Computed values

monoclinic Li2NbSbO6 (space group C2) / HSE / computed least direct gap 4.50 eV
orthorhombic Rb2PtO2 (space group Immm) / HSE / computed least direct gap 3.37 eV
cubic Cs2AgTcCl6 (space group Fm-3m) / HSE / computed least direct gap 1.75 eV
hexagonal BaTaNbO6 (space group P-6c2) / HSE / computed least direct gap 5.32 eV
orthorhombic Li2Be2SiTe5 (space group Imm2) / HSE / computed least direct gap 1.09 eV
tetragonal lithium aluminum disulfide (space group I-42d) / r2SCANh / computed least direct gap 4.64 eV / density 2.06 g/cm³ / energy above competing phases -88 meV/atom
rhombohedral ZnAlHfN3 (space group R3m) / r²SCAN / computed least direct gap 3.32 eV
orthorhombic Ag2HgSI2 (space group Cmc21) / HSE / computed least direct gap 2.38 eV
orthorhombic RbCu2Br3 (space group Cmcm) / r²SCAN / computed least direct gap 2.14 eV
rhombohedral LuCrSe3 (space group R3c) / HSE / computed least direct gap 0.89 eV
orthorhombic RbLiSiN2 (space group Cccm) / HSE / computed least direct gap 5.11 eV / density 3.47 g/cm³
trigonal Cu4SI2 (space group P-3m1) / HSE / computed least direct gap 1.18 eV
β-manganese dioxide / r2SCANh / computed least direct gap 1.95 eV / density 5.30 g/cm³; vs lab value: band gap = 0.26 eV (powder), density = 5 g/cm³ (pyrolusite)
trigonal K2Li3In3O7 (space group P31m) / HSE / computed least direct gap 3.56 eV
tetragonal ordered NaZnAs0.5P0.5 (space group P4mm) / r²SCAN / computed least direct gap 1.04 eV
monoclinic Ba(OH)2·H2O (space group Pm) / HSE / computed least direct gap 6.50 eV
TlInSe2 (space group I4/mcm) / HSE06+D3 / computed least direct gap 0.93 eV / computed band gap with spin-orbit coupling 0.71 eV / density 7.46 g/cm³ / energy above competing phases -48 meV/atom; vs lab value: smallest direct gap = 1.36 eV (TlSe type, single crystal, forbidden direct transition fit, optical absorption), band gap = 1.21 eV (single crystal, indirect), density = 7.18 g/cm³ (tetragonal, single crystal, 293 K)
monoclinic Ag3InF6 (space group P21/c) / HSE / computed least direct gap 2.73 eV
rhombohedral In3SbSe3 (space group R3m) / HSE / computed least direct gap 0.50 eV
KAcTe2 (space group Fm-3m) / HSE / computed least direct gap 1.44 eV
Cu2MgS2 (space group P41212) / HSE / computed least direct gap 3.18 eV
monoclinic K4NaNb3O10 (space group Cm) / HSE / computed least direct gap 4.79 eV
tetragonal KCrTe (space group P4/nmm) / HSE / computed least direct gap 1.03 eV
trigonal Rb2HfI6 (space group P-3m1) / r2SCAN+rVV10 / computed least direct gap 2.34 eV